crystal & symmetry & system & experiment & theory & remark & result \\
\hline
Na₂MgTe₂ & Ibam & - & - & r²SCAN+rVV10 shifted to the HSE06 gap & - & refractive index at 589 nm (along a) 2.40; refractive index at 589 nm (along b) 2.35; refractive index at 589 nm (along c) 2.41 \\
C8H6ClN3O2S4 & P-1 & - & - & r²SCAN+rVV10 & - & hole mass (at 2° from a) 8.3 m_e \\
Zr₂Pd₂AlBi & I4̄2d & - & - & r²SCAN shifted to the HSE06 gap+SOC & - & computed onset above band gap 0.25 eV; onset of direct absorption at 10 per μm 1.37 eV; direct absorption at 589 nm 49 per μm; efficiency of an ideal solar cell 0.5 μm thick by direct absorption 18.5 % \\
Rb₃AuI₂ & I4/mmm & - & - & HISS+SOC & - & bulk modulus 10 GPa \\
TaBe & Cmcm & (100) surface & - & r2SCAN & - & work function 4.10 eV \\
Mg2Ti & P-3m1 & - & - & r2SCAN & - & electrons outside the atoms per formula unit 1.05 \\
Pt₂Cu₂Ge & R3̄m & - & - & r2SCAN & - & states at the Fermi level per eV per atom of its element (Pt 5d) 0.17; states at the Fermi level per eV per atom of its element (Cu 3d) 0.080; states at the Fermi level per eV per atom of its element (Ge 4s) 0.037; states at the Fermi level per eV per atom of its element (Ge 4p) 0.23 \\
MgSn₂F₆ & P2₁/c & p-type transport & - & HSE06+SOC & - & Seebeck coefficient at 900 K (doping 1e+18 per cm³) 817 μV/K; Seebeck coefficient at 900 K (doping 1e+19 per cm³) 619 μV/K; Seebeck coefficient at 900 K (doping 1e+20 per cm³) 420 μV/K; Seebeck coefficient at 900 K (doping 1e+21 per cm³) 219 μV/K \\
Cs₂Gd₂Bi₂S & I4/mmm & - & - & r²SCAN+rVV10 & - & volume 39.4 Å³/atom \\
Mg₂FeWO₆ & P1 & - & - & r²SCAN+U & - & formation energy -2.43 eV/atom \\
Hf₃PtS₃Se₅ & P3m1 & (0001) in-plane biaxial strain of -1% & - & r²SCAN+rVV10 & - & lattice constant a 3.650 Å; lattice constant c 23.79 Å; density 7.390 g/cm³; mean distance to the nearest neighbour 2.561 Å; shortest distance from Se to its first shell of neighbours 2.487 Å; longest distance from Se to its first shell of neighbours 2.662 Å \\
Sr3UZr2N6 & C2/m & - & - & r2SCAN & - & mean Bader charge (Sr) 1.35 e; mean Bader charge (U) 2.28 e; mean Bader charge (Zr) 2.24 e; mean Bader charge (N) -1.80 e \\
HoTiGe & P4/nmm & (001) surface & - & r2SCAN & - & work function 2.81 eV \\
PdCd₂Cu₂Au₂ & Pm & 2/2 superlattice & - & r2SCAN & - & mean distance from Cu to its 8 nearest neighbours 2.664 Å; mean distance from Cd to its 8 nearest neighbours 2.853 Å \\
TlMnTeO₆ & P312 & - & - & r2SCAN & - & sizes of spin moments (with spin-orbit coupling, Tl) 0.15 μB; sizes of spin moments (with spin-orbit coupling, Mn) 2.38 μB; net spin moment (with spin-orbit coupling) 2.30 μB per formula unit \\
SrGa₄ (103)/AlInN₂ (110) [wurtzite (10-10)] junction & - & - & - & r²SCAN+rVV10 & - & shortest distance across 1.97 Å; interface dipole 0.150 eV \\
Cu2Ga2SeS3 & C2 & electrons & - & HSE06+SOC & - & highest power factor over relaxation time (300 K) 1.7 ×10¹⁰ W/(m K² s); highest power factor over relaxation time (600 K) 4.5 ×10¹⁰ W/(m K² s); highest power factor over relaxation time (900 K) 8.0 ×10¹⁰ W/(m K² s) \\
NbSeI & R3m & - & - & r²SCAN+rVV10 & without LO-TO splitting & highest zone-center phonon frequency 311 cm-1 \\
Co₂Ni₃Al₄ & Pmmm & - & - & PBEsol+DMFT & - & largest lasting moment of a d shell in the paramagnet 1.487 μB; largest instantaneous moment of a d shell 1.811 μB; mass enhancement of the quasiparticles 4.743 \\
Nb2Pd8Ga & Immm & - & - & r2SCAN & - & mean Bader basin volume (Nb) 12.9 Å³; mean Bader basin volume (Pd) 16.8 Å³; mean Bader basin volume (Ga) 11.2 Å³ \\
La₃Cu₂Zn₄ & C2/m & - & - & vdW-DF3-opt2 & doubtful: it includes the strain energy of another functional's geometry & formation energy -0.32 eV/atom \\
hexagonal iron germanide & - & - & bulk modulus 135 GPa (hexagonal kagome parent cell, single crystal, high-pressure single-crystal XRD) & HSE06 & - & bulk modulus 89 GPa \\
Sc(H2PO4)3 & R3c & - & - & r²SCAN+SOC & - & valence spin splitting 0.00 meV; conduction spin splitting 0.00 meV \\
LaBi3Se6 & P21/m & Sn on Bi's site, site 2e at 0.6 0.25 0.15 & - & r²SCAN+rVV10 with HSE06 band edges & - & transition level above valence band (+1/0) 0.59 eV; transition level below conduction band (+1/0) 0.98 eV; transition level above valence band (0/-1) 0.64 eV; transition level below conduction band (0/-1) 0.94 eV \\
Na₂PtSe₂ & Cmc2₁ & Fe substitutional on Pt & - & r²SCAN with HSE06 band edges & - & transition level above valence band (+1/0) 0.49 eV; transition level below conduction band (+1/0) 1.34 eV \\
HgAl₄Sb₄Te & Cm & - & - & HSE06 & - & computed band gap 1.58 eV \\
BaIn₂O₄ & P2₁/m & temperature: 300 K & - & r2SCAN & - & lattice thermal conductivity 6.0 W/(m K); isotopically pure lattice thermal conductivity 6.0 W/(m K); lattice thermal conductivity in 100 nm grains 4.0 W/(m K); lattice thermal diffusivity 2.7 mm²/s; isochoric heat capacity 2.20 MJ/(m³ K); heat capacity weighted anharmonic linewidth percent of frequency 2.1 \\
Sr2CuRhO5 & Cmc21 & - & - & r2SCAN & - & elastic constant (C11) 237 GPa; elastic constant (C12) 71.5 GPa; elastic constant (C13) 86.5 GPa; elastic constant (C22) 128 GPa; elastic constant (C23) 61.9 GPa; elastic constant (C33) 141 GPa \\
kesterite silver zinc tin sulfide & - & - & - & r²SCAN+SOC & The undoped crystal's own electrons and holes change the coefficient by 10 μV/K or more up to 10¹⁸ per cm³ at 900 K, and the second set's often at heavier doping and lower temperature too. Those values hang on the gap, and on giving electrons and holes the same relaxation time. r2SCAN usually makes a gap too narrow. HSE06 gives these bands a gap of 1.63 eV & undoped conductivity over relaxation time (a, 600 K) 0.00040 ×10¹⁸ per Ω m s; undoped conductivity over relaxation time (a, 900 K) 0.018 ×10¹⁸ per Ω m s; undoped conductivity over relaxation time (c, 600 K) 0.00045 ×10¹⁸ per Ω m s; undoped conductivity over relaxation time (c, 900 K) 0.020 ×10¹⁸ per Ω m s \\
Sn₃As₄ & P4̄3m & - & - & r²SCAN+rVV10 and r²SCAN & signs depend on the cell's orientation & piezoelectric stress coefficient (e14) 0.29 C/m² \\
LaNiPdGa & P6̄m2 & - & - & r2SCAN & - & quadrupole coupling size (Pd) 180 MHz; highest NQR line (Pd) 53.9 MHz; field gradient Vzz (Ga) 9.53 ×10²¹ V/m²; field gradient's asymmetry (Ga) 0.00; quadrupole coupling size (Ga) 39.4 MHz; highest NQR line (Ga) 19.7 MHz \\
C₄H₄O₄Pb & P2₁/c & - & - & r²SCAN shifted to the HSE06 gap+SOC & - & refractive index at long wavelengths 1.82; electronic permittivity 3.31; refractive index at 589 nm 1.86; birefringence at long wavelengths 0.071; birefringence at 589 nm 0.077; Abbe number 30 \\